Crystal & Space group & Case & Method & Remark & Result & measured \\
\hline
Aurivillius-phase strontium bismuth tantalate & Cmc2_1 & - & r2SCAN & - & nearest neighbours (Ta–O) 1.88 Å; nearest neighbours (Bi–O) 2.16 Å; nearest neighbours (Sr–O) 2.53 Å & - \\
Cs2TcI6 & Fm-3m & - & r2SCAN+rVV10 & - & distance to the next valence band of its spin 0.00 eV & - \\
CuMnFeO4 & P4122 & - & PBE0 & - & computed least direct gap 3.55 eV; density 5.27 g/cm³; energy above competing phases -17 meV/atom & - \\
LiZn4AuSi4F30 & P-1 & - & r2SCAN+rVV10 & - & volume 10.9 Å³ per atom & - \\
SrScAu4Zn2 & R-3m & - & r2SCAN & - & nearest neighbours (Au–Zn) 2.69 Å; nearest neighbours (Sc–Au) 2.73 Å; nearest neighbours (Sr–Au) 3.21 Å & - \\
Y3Cu7Zn2 & C2/m & Sc substituting for Y (16-fold site), 1 in 9 & vdW-DF3-opt1 & doubtful: it includes the strain energy of another functional's geometry & substitution energy -0.07 eV & - \\
Li2WO4-IV & C2/c & (100) surface, 9.8 Å film & sX-LDA & - & computed band gap 4.91 eV & bulk Li2WO4 (R-3): optical gap = 3.5 eV (indirect allowed Tauc fit, UV-Vis Kubelka-Munk Tauc plot) \\
Sc2Pd4Zn3 & C2/m & - & r2SCAN & - & interband ε2 (3 eV) 11; interband ε2 (5 eV) 8.3 & - \\
CoPtNi2Si4 & Pm & - & r2SCAN & - & formation energy -0.53 eV per atom & - \\
K2TlPaS4 & P2/m & - & r2SCAN+rVV10 shifted to the HSE06 gap & - & computed onset above band gap 0.71 eV; onset of direct absorption at 10 per μm 3.31 eV; direct absorption at 589 nm 0.00 per μm; efficiency of an ideal solar cell 0.5 μm thick by direct absorption 7.7 % & - \\
La2TiIr4Ga3 & P-4m2 & - & r2SCAN & - & wavelength (dip in reflectance) 620 nm; reflectance (dip in reflectance) 48 % & - \\
Ba2Pd2Sn & Immm & - & r2SCAN & - & reflectance (450 nm) 47 %; reflectance (550 nm) 49 %; reflectance (633 nm) 45 %; reflectance (650 nm) 45 % & - \\
SrZrO3 & Pnma & +2% biaxial strain in the (001) plane & PET-OMat-S (machine-learned potential) & - & volume 14.5 Å³ per atom & unstrained SrZrO3 (Pnma): volume = 13.79 Å³/atom (diffraction) \\
Cd2HgS2Se & Cmc2_1 & Ga_Hg center, 1 of 6 replaced & PET-OMat-S (machine-learned potential) & - & substitution energy -0.77 eV & - \\
Ac3CoO6 & Cmc21 & - & r2SCAN+U & - & site moments (Co) 2.79 μB & - \\
Cs2LiCl3 & Cmcm & - & r2SCAN+rVV10 & - & computed band gap 5.88 eV & - \\
rhombohedral vanadium(III) oxide & - & - & r2SCAN & without LO-TO splitting & highest zone-center phonon frequency 570 cm⁻¹ & - \\
vanadium diantimonide & I4/mcm & lattice parameters set to FeSb2 values & SCAN & - & density of states within about 0.2 eV of the Fermi level 0.737 states/eV per atom & - \\
amorphous O60Y40 & - & V_O center, averaged over sites & HSE06 & this method missed its lab check; a learned potential made the glass; only 2 of 6 sites gave a value & vertical level above valence band (charge -1 to -2) 5.66 eV; vertical level below conduction band (charge -1 to -2) -0.53 eV & - \\
Ni2Cu2In5Bi & P3m1 & - & HSE06 & - & computed band gap 0.00 eV & - \\
Sr2MgAg3 & Fmmm & - & r2SCAN & - & volume 28.0 Å³ per atom & - \\
Pt2AuZn3 & P4/mmm & - & r2SCAN & - & formation energy -0.49 eV per atom & - \\
boron nitride & F-43m & hole transport & HSE06 + SOC & - & highest power factor over relaxation time (300 K) 19 ×10¹⁰ W/(m K² s); highest power factor over relaxation time (600 K) 53 ×10¹⁰ W/(m K² s); highest power factor over relaxation time (900 K) 94 ×10¹⁰ W/(m K² s) & - \\
dicalcium cuprate & Immm & 15 GPa & PBEsol & - & volume 11.0 Å³ per atom & Ca2CuO3 (Immm) at ambient pressure: volume = 12.56 Å³/atom (diffraction) \\
Sc6Mg5Zn & Cmmm & - & r2SCAN & - & field gradient Vzz (Zn) 0.22 ×10²¹ V/m²; field gradient's asymmetry (Zn) 0.83; quadrupole coupling size (Zn) 0.640 MHz; highest NQR line (Zn) 0.174 MHz & - \\
Ba2Se3 & I4_1md & As_Se center (5-fold site), 1 of 18 replaced & r2SCAN+rVV10 & doubtful: it includes the strain energy of another functional's geometry & substitution energy 1.62 eV & - \\
HfCoP & Pnma & - & HSE06 + SOC & - & undoped conductivity over relaxation time (c, 300 K) 13 ×10¹⁸ per Ω m s; undoped conductivity over relaxation time (c, 600 K) 20 ×10¹⁸ per Ω m s; undoped conductivity over relaxation time (c, 900 K) 28 ×10¹⁸ per Ω m s & - \\
scandium oxysulfide & P-3m1 & - & WC & - & lowest optical phonon at the zone centre (negative if imaginary) 193.7 cm⁻¹ & - \\
Cs2NdInCl6 & P2_1/c & - & r2SCAN+rVV10 & - & mean Bader charge (Cs) 0.88 e; mean Bader charge (Nd) 2.14 e; mean Bader charge (In) 0.81 e; mean Bader charge (Cl) -0.78 e & - \\
Sc3ZrN3 & I-43m & - & r2SCAN & - & formation energy -1.83 eV per atom & - \\
PrV2O6(IO3) & Pbcm & - & r2SCAN & - & formation energy -2.23 eV per atom & - \\
La2MgRh0.25Ti0.75O6 & P2_1/c & randomly mixed alloy & r2SCAN & - & mixing energy 0.7 meV/atom; interaction parameter 0.036 eV per shared site; net spin moment 0.02 μB/atom; density 6.24 g/cm³; volume above Vegard's law 0.0 % & - \\